InAs; PBE+D3; G (polycrystalline average): 25.5 GPa; tensile modulus (isotropic): 66.2 GPa; ν (polycrystalline): 0.295; second-order elastic constant C11: 75.5 GPa; second-order elastic constant C12: 43.0 GPa; second-order elastic constant C13: 43.0 GPa [experimental value: shear modulus = 28 GPa, Young's modulus = 74 GPa, Poisson's ratio = 0.28 (polycrystal), C11 = 83.29 GPa, C12 = 45.26 GPa (single crystal, 293 K)]
hexagonal Be₃Al₂Si₆O₁₈ in P6/mcc; vdW-DF3-opt2; G (polycrystalline average): 72.6 GPa; tensile modulus (isotropic): 191 GPa; ν (polycrystalline): 0.318; second-order elastic constant C11: 292 GPa; second-order elastic constant C12: 126 GPa; second-order elastic constant C13: 118 GPa [experimental value: shear modulus = 78.8 GPa (beryl, single crystal, 298 K), Poisson's ratio = 0.306 (beryl, single crystal, 298 K, sample of density 2.724 g/cm3, Hill average from single-crystal elastic constants, ultrasonic pulse), C11 = 297.1 GPa (beryl), C12 = 123.8 GPa (beryl, single crystal, 298 K), C13 = 114.5 GPa (beryl, single crystal, 298 K)]
NdScO3 in Pnma; PBE+D3; G (polycrystalline average): 83.9 GPa; tensile modulus (isotropic): 215 GPa; ν (polycrystalline): 0.284; second-order elastic constant C11: 277 GPa; second-order elastic constant C12: 110 GPa; second-order elastic constant C13: 125 GPa
L12 ZrRh₃ in Pm-3m; MS2; G (polycrystalline average): 132 GPa; tensile modulus (isotropic): 335 GPa; ν (polycrystalline): 0.265; second-order elastic constant C11: 366 GPa; second-order elastic constant C12: 174 GPa; second-order elastic constant C13: 174 GPa
MnSiO₃ clinopyroxene; r2SCAN+U; G (polycrystalline average): 48.0 GPa; tensile modulus (isotropic): 121 GPa; ν (polycrystalline): 0.257; second-order elastic constant C11: 204 GPa; second-order elastic constant C12: 88.8 GPa; second-order elastic constant C13: 76.1 GPa
C15 HfV₂ in Fd-3m; HSE06+D3; G (polycrystalline average): 68.3 GPa; tensile modulus (isotropic): 176 GPa; ν (polycrystalline): 0.287; second-order elastic constant C11: 226 GPa; second-order elastic constant C12: 76.1 GPa; second-order elastic constant C13: 98.4 GPa [experimental value: Poisson's ratio = 0.37 (300 K, ultrasonic), C11 = 128 GPa (Laves C15, 200 K), C12 = 102 GPa (Laves C15, 200 K)]
monoclinic Cu2GeS3 in Cc; vdW-DF2; G (polycrystalline average): 26.9 GPa; tensile modulus (isotropic): 69.4 GPa; ν (polycrystalline): 0.290; second-order elastic constant C11: 101 GPa; second-order elastic constant C12: 35.5 GPa; second-order elastic constant C13: 29.8 GPa
CoFe2O4 in Imma; r2SCAN0; G (polycrystalline average): 80.5 GPa; tensile modulus (isotropic): 214 GPa; ν (polycrystalline): 0.330 [experimental value: CoFe2O4 (Fd-3m): Poisson's ratio = 0.307 (polycrystal, 95% dense, ultrasonic longitudinal and transverse speeds)]
tetragonal zircon BiVO4 in I41/amd; r2SCAN0; G (polycrystalline average): 40.2 GPa; tensile modulus (isotropic): 110 GPa; ν (polycrystalline): 0.363; second-order elastic constant C11: 214 GPa; second-order elastic constant C12: 52.7 GPa; second-order elastic constant C13: 97.6 GPa
titanite-type CaSi₂O₅ in C2/c; B3LYP; G (polycrystalline average): 85.7 GPa; tensile modulus (isotropic): 221 GPa; ν (polycrystalline): 0.288; second-order elastic constant C11: 256 GPa; second-order elastic constant C12: 90.5 GPa; second-order elastic constant C13: 90.6 GPa
rock-salt VN; r2SCAN0; G (polycrystalline average): 211 GPa; tensile modulus (isotropic): 503 GPa; ν (polycrystalline): 0.193; second-order elastic constant C11: 648 GPa; second-order elastic constant C12: 85.7 GPa; second-order elastic constant C13: 85.7 GPa [experimental value: shear modulus = 142 GPa (NaCl type), Young's modulus = 380 GPa (cubic, 298 K); VN (Fm-3m): Poisson's ratio = 0.256 (film, VRH average of measured elastic constants), C11 = 533 GPa (film, line-focus acoustic microscopy), C12 = 135 GPa (film, line-focus acoustic microscopy)]
kagome-staircase Ni₃V₂O₈; r2SCAN+rVV10; G (polycrystalline average): 72.5 GPa; tensile modulus (isotropic): 187 GPa; ν (polycrystalline): 0.292; second-order elastic constant C11: 240 GPa; second-order elastic constant C12: 103 GPa; second-order elastic constant C13: 98.7 GPa
huntite-type GdFe₃(BO₃)₄; AM05; G (polycrystalline average): 47.3 GPa; tensile modulus (isotropic): 129 GPa; ν (polycrystalline): 0.368; second-order elastic constant C11: 297 GPa; second-order elastic constant C12: 179 GPa; second-order elastic constant C13: 100 GPa
cubic RbBH₄ in F-43m; HSEsol; G (polycrystalline average): 8.49 GPa; tensile modulus (isotropic): 21.2 GPa; ν (polycrystalline): 0.246; second-order elastic constant C11: 33.2 GPa; second-order elastic constant C12: 4.3 GPa; second-order elastic constant C13: 4.3 GPa
perovskite KMgF3 in Pm-3m; r2SCAN0; G (polycrystalline average): 53.9 GPa; tensile modulus (isotropic): 133 GPa; ν (polycrystalline): 0.230; second-order elastic constant C11: 156 GPa; second-order elastic constant C12: 44.5 GPa; second-order elastic constant C13: 44.5 GPa [experimental value: shear modulus = 48.8 GPa, Poisson's ratio = 0.234 (perovskite, single crystal, 298 K, Hill average of single-crystal constants, ultrasonic pulse), C11 = 138.5 GPa (298 K, ultrasonic pulse superposition), C12 = 44.1 GPa (298 K, ultrasonic pulse superposition)]
corundum (Al₂O₃); r2SCAN+D4; G (polycrystalline average): 168 GPa; tensile modulus (isotropic): 414 GPa; ν (polycrystalline): 0.235; second-order elastic constant C11: 507 GPa; second-order elastic constant C12: 165 GPa; second-order elastic constant C13: 122 GPa [experimental value: shear modulus = 163 GPa (corundum, polycrystal, 298 K), Young's modulus = 380 GPa (FP fiber), Poisson's ratio = 0.25 (ruby), C11 = 497 GPa (corundum, 298 K), C12 = 163 GPa (corundum, single crystal, adiabatic), C13 = 110.9 GPa (sapphire, single crystal, 298 K, resonance)]